Computed values

Task: estimate the r²SCAN+rVV10 with HSE06 band edges result for the point defect Ho_Pr in Cs1 Pr1 S2 [R-3m].
Answer: spectral width of the emission at room temperature (e⁻ capture, initial q = +1) 0.44 eV

Task: estimate the r²SCAN with spin–orbit coupling result for Co3 Sc2 [Immm].
Answer: orbital magnetic moment of scandium with spins along the b axis -0.001 μ_B

Q: What does r2SCAN give for a (0 0 1) slab of As1 S4 Sc6 [Cmcm] (terminated by a half-occupied layer of ScAs over Sc)?
A: The direction-averaged surface stress (tensile positive) is 0.3 N/m.

Q: What does PBEsol give for Be1 S1 Se1 Te1 Zn2 [Cm] (remark: without LO-TO splitting)?
A: The top zone-centre optical mode is 528 cm^-1.

Task: estimate the r²SCAN+rVV10 result for Br5 Cs2 I1 Sn1 [I4mm].
Answer: E_above_hull 7 meV/atom, cohesive energy (E_coh) 2.93 eV atom⁻¹, mass density 4.60 g/cc and spin-orbit-corrected formation energy per atom -1.385 eV atom⁻¹

Task: estimate the r²SCAN+rVV10 result for amorphous 78.6La2O3–21.4SiO2 (mol%) (remark: a learned potential made the glass; this method failed its lab check; its conductivities tend to be low).
Answer: κ_AF(600 K) 0.768 W/(m K)

Q: What does r2SCAN give for Ca2 Ge5 Ni3 [Ibam]?
A: The minimum Ni–Ge interatomic distance is 2.34 Å and the minimum Ca–Ge interatomic distance is 2.92 Å.

Q: What does r²SCAN+rVV10 give for Pnnm CrB4(100) on Pna21 BiInO3(100) (remark: this method failed a lab check: work of separation)?
A: The ideal work of separation is 2.93 J/m^2.

Q: What does r²SCAN with HSE06 band edges give for the point defect V_In in In1 O6 Sr2 Ta1 [C2/m] (in the growth that favours it most) (remark: further charges may be stable)?
A: The E_form at the VBM (q = +1) is 3.21 eV, the E_form at the VBM (q = 0) is 4.88 eV, the E_form at the VBM (q = -1) is 6.81 eV and the E_form at the VBM (q = -3) is 9.27 eV.

Task: estimate the r2SCAN result for Tl2BiO5 [C2/c] (-1.5% uniaxial strain along [100]).
Answer: longest O bond length in the first coordination shell 2.552 Å and strain averaged over the two transverse directions 0.642 %

Task: estimate the LDA result for Os1 V2 [P-3m1].
Answer: average DOS within approximately ±0.2 eV of the Fermi level 0.663 states/eV per atom and ⟨v_F⟩ 4.745 10⁵ m/s

Q: What does LAK give for ZrTiPd2 [P4/mmm] (-1.5% biaxial strain in the (001) plane)?
A: The average volume per atom is 17.7 Å^3/atom.

Q: What does SCAN+rVV10 give for ordered In0.25Ga0.75N [R3m] (on the lattice of InAl3N4)?
A: The calculated band gap E_g is 1.05 eV.
As measured, In0.25Ga0.75N (alloy, wurtzite, P63mc) has a band gap of 2.71 eV (film, spectroscopic ellipsometry).

Q: What does WC give for Sn3Ge12Pb [P3m1] (remark: doubtful: it includes the strain energy of another functional's geometry)?
A: The formation energy from the elements is 0.10 eV atom⁻¹.

Q: What does r2SCAN give for Ba1 Ga1 La1 O4 [P2_1/m] (remark: elastically unstable)?
A: The single-crystal elastic constant C44 is 15.8 GPa, the single-crystal elastic constant C55 is 34.5 GPa, the single-crystal elastic constant C66 is 0.0 GPa, the single-crystal elastic constant C15 is -25.3 GPa, the single-crystal elastic constant C25 is 1.7 GPa and the single-crystal elastic constant C35 is -18.2 GPa.

Q: What does r²SCAN+rVV10 shifted to the HSE06 gap give for Br1 Cl2 Sc1 Y1 [C2/m]?
A: The n(0) is 2.63, the clamped-ion dielectric permittivity ε(∞) is 6.93, the real refractive index (589 nm) is 2.26, the optical anisotropy Δn in the long-wavelength limit is 0.157, the 589 nm birefringence is 0.685 and the direct absorption edge (α = 1 μm⁻¹) is 1.34 eV.